Simulation summary

BiYO2Se (I4mm, No. 107) by DFT (r2SCAN) -> volume 18.0 Å³ per atom
CuPdZnGa (F-43m) by mBEEF -> volume 13.4 Å³ per atom
CoGaSn (F-43m) by vdW-DF3-opt1 -> volume 16.9 Å³ per atom
SrHgO2 (strontium mercury oxide) (R-3m, No. 166) by DFT (PBEsol) -> volume 20.1 Å³ per atom [measured: SrHgO2 (P3221): volume 20.14 Å³/atom (diffraction)]